Calculated properties

HSE06 predicts that cubic Hf3N4 (I-43d) has a calculated direct band gap of 1.95 eV. As measured, it has a band gap of 1.8 eV (at an unstated temperature, by x-ray absorption and emission).
r2SCAN+rVV10 predicts that NbO2F (P4/mmm) has a mass density of 3.96 g/cm3 and a cohesive energy of the solid of 6.29 eV atom⁻¹. When NbO2F (Pm-3m) is measured, the density is 4 g/cm³.
PBEsol gives monoclinic MnFe5 (P2/m) a calculated Eg of 0.0 eV.
r2SCAN predicts that tetragonal ScAg4 (I4/m) has a cell volume per atom of 18 Å³/atom. Experiment gives it a volume of 17.58 Å³/atom (diffraction).